Computed values

Task: estimate the r²SCAN+rVV10 result for Mg2SeS [No. 166].
Answer: volumetric mass density 3.53 g/cm³, energy relative to competing phases 13 meV per atom and E_coh 3.92 eV/atom

Q: What does r²SCAN+U give for LiSrLaFeO6 [No. 216]?
A: The net spin moment is 0.40 μB/atom.

Q: What does HSE06 hybrid DFT give for orthorhombic TlI?
A: The calculated Eg (direct) is 2.74 eV.
Experiment gives it a band gap of 2.8 eV.

Q: What does DFT (PBEsol) give for hcp Mg [P63/mmc] (+3% biaxial strain in the (0001) plane)?
A: The resistivity–mean free path product in the basal plane is 9.906 10⁻¹⁶ Ω m², the ρ × λ parallel to the c axis is 9.872 10⁻¹⁶ Ω m² and the average in-plane stress (tensile positive) is 1.943 GPa.

Q: What does PET-OMat-S+D3(BJ) (machine-learned potential) give for a two-dimensional (2D) nanosheet of SnSSe [No. 12] (3-layer stack)?
A: The cleaving energy is 0.35 J/m^2.

Q: What does r2SCAN meta-GGA give for SrPdN [No. 123]?
A: The volumetric mass density is 6.09 g/cm³ and the N(EF) is 0.435 per eV per atom.

Q: What does r2SCAN meta-GGA give for Rb3AuC4 [No. 166]?
A: The volumetric mass density is 3.80 g/cm³, the energy relative to competing phases is 274 meV per atom and the E_coh is 4.36 eV/atom.

Task: estimate the DFT-LDA result for ZnTe [F-43m].
Answer: bulk modulus B 56 GPa
In experiments on it, the bulk modulus is 50.9 GPa.

Task: estimate the DFT (PBEsol) result for NaCl-type LaSb (remark: without LO-TO splitting).
Answer: maximum zone-center phonon frequency (no LO-TO splitting) 126 cm-1

Task: estimate the r2SCAN meta-GGA result for MgCo6P4 [P-6m2].
Answer: volumetric mass density 6.78 g/cm³, E_coh 4.50 eV/atom and N(EF) 0.40 per eV per atom

Q: What does isotropic Eliashberg theory in PBEsol give for Lu2ScIr3 [No. 164]?
A: The isotropic Migdal–Eliashberg critical temperature is 0.0 K.

Q: What does Boltzmann equation in PET-MAD, on a structure that the potential relaxed and DFT didn't give for K4CdSb2 [R-3m] (temperature: 300)?
A: The mean lattice thermal conductivity κL at 300 K (BTE, machine learning potential) is 0.96 W/m-K, the largest principal value of the lattice thermal conductivity tensor at 300 K (machine learning interatomic potential, phonon BTE) is 1.00 W/m-K, the lattice thermal conductivity along the least conductive direction at 300 K (BTE, machine-learned potential) is 0.87 W/m-K, the κL anisotropy (max/min) at 300 K from the phonon BTE with an ML potential is 1.16, the mean phonon thermal conductivity κph at 300 K for isotopically pure material (Boltzmann transport, machine-learned force field) is 0.96 W/m-K and the phonon ⟨Γ/ω⟩ at 300 K (MLIP, BTE) is 4.1 %.

Q: What does r2SCAN meta-GGA give for beta-W-type Nb3In?
A: The D(E) averaged from about 0.4 eV below to about 0.4 eV above EF is 1.265 states/eV per atom.

Q: What does r2SCAN meta-GGA give for Li2Pt2B [No. 55]?
A: The bulk resistivity at room temperature is 12.8 μΩ·cm.

Q: What does DFT (PBEsol) give for W2CoNi [No. 47]?
A: The D(E) averaged from about 0.2 eV below to about 0.2 eV above EF is 0.668 states/eV per atom, the average band velocity magnitude at EF is 3.950 10⁵ m/s, the Voigt–Reuss–Hill shear modulus is 133.1 GPa, the Hill-averaged Young's modulus is 347.3 GPa, the direction-averaged Drude plasma frequency is 5.649 eV and the ⟨ρλ⟩ (orientational average) is 8.977 10⁻¹⁶ Ω m².

Q: What does r²SCAN+rVV10 give for orthorhombic PdSe2?
A: The calculated smallest direct bandgap minus fundamental bandgap of an isolated layer is 0.09 eV, the monolayer ionization potential is 5.61 eV, the vacuum level difference across the freestanding monolayer is 0.00 eV, the calculated ΔEg (free-standing 1L − bulk) is 1.61 eV and the areal magnetization of an isolated monolayer is 0 μB per nm².

Q: What does DFT (PBE) give for sulvanite-type Cu3NbTe4?
A: The cell volume per atom is 27.1 Å^3/atom.

Q: What does PET-OMat-S+D3(BJ) (machine-learned potential) give for delafossite CuAlO2 [No. 166]?
A: The cell volume per atom is 9.9 Å^3/atom.
Experiment gives it a volume of 10.04 Å³/atom (diffraction).

Task: estimate the DFT-LDA result for Li2O [Fm-3m] (at 2.5 GPa).
Answer: conduction-band effective mass 0.50 m_0

Q: What does r²SCAN+rVV10 give for Cs2K4TlP3 [No. 1]?
A: The cell volume per atom is 35.1 Å^3/atom.

Q: What does HSE06 hybrid DFT give for BaPbAlNbO6 [No. 216]?
A: The calculated Eg (direct) is 4.48 eV and the calculated band gap with SOC is 4.04 eV.

Task: estimate the r²SCAN+rVV10 result for RbPbIBr2 [No. 127].
Answer: net spin moment 0.00 μB/atom

Task: estimate the DFT-LDA result for TaNbO5 [No. 31].
Answer: calculated lowest direct band-gap energy E_dir 2.572 eV

Task: estimate the DFT (PBEsol) result for NiI [No. 225] (remark: doubtful).
Answer: electron-phonon coupling strength λ 0.457

Task: estimate the r2SCAN meta-GGA result for YPt4Cd [No. 216].
Answer: volumetric mass density 15.07 g/cm³, energy relative to competing phases -41 meV per atom, E_coh 5.53 eV/atom and N(EF) 0.33 per eV per atom

Task: estimate the PET-OMAD-S (machine-learned potential) result for InAl3As4 [No. 215] (remark: without LO-TO splitting).
Answer: maximum zone-center phonon frequency (no LO-TO splitting) 351 cm-1

Task: estimate the PBEsol0 result for wurtzite AlN (+2.4% axial strain along [1-100] at fixed cross-section).
Answer: calculated lowest direct band-gap energy E_dir 5.924 eV
Measurements on unstrained AlN (wurtzite, P63mc) find a band gap of 6.1 eV (0 K).

Task: estimate the RPBE result for the (110) face of Cu2Al [No. 139].
Answer: energy of hydrogen adsorption with the revised Perdew–Burke–Ernzerhof (RPBE) functional 0.09 eV, RPBE Ead(CH3) 1.10 eV and RPBE adsorption energy of H relative to that of CH3 -1.01 eV

Task: estimate the HSE06 hybrid DFT result for BaSrHgSn [No. 216].
Answer: calculated band gap Eg 0.39 eV

Task: estimate the PET-OMat-S (machine-learned potential) result for EuBi3 [No. 123] (-0.75% biaxial strain parallel to (001)).
Answer: ΔE vs. the undeformed cell 0.651 meV per atom and average in-plane stress (tensile positive) -0.492 GPa

Q: What does r2SCAN meta-GGA give for GdBiHfO2 [No. 107]?
A: The maximum magnetic moment on an individual atom is 6.87 μ_B, the saturation magnetic polarisation Js is 0.00 T, the unsigned degree of spin polarisation at EF is 0.0 % and the energy gain of the FM state over the most stable alternative spin configuration is -2 meV per magnetic atom.

Q: What does the Bethe-Salpeter equation for an X-ray absorption spectrum (on r²SCAN's bands) give for HBrO [No. 19] (element: O)?
A: The σ_abs at the first O K-edge XAS peak (BSE) is 3.401 Mb.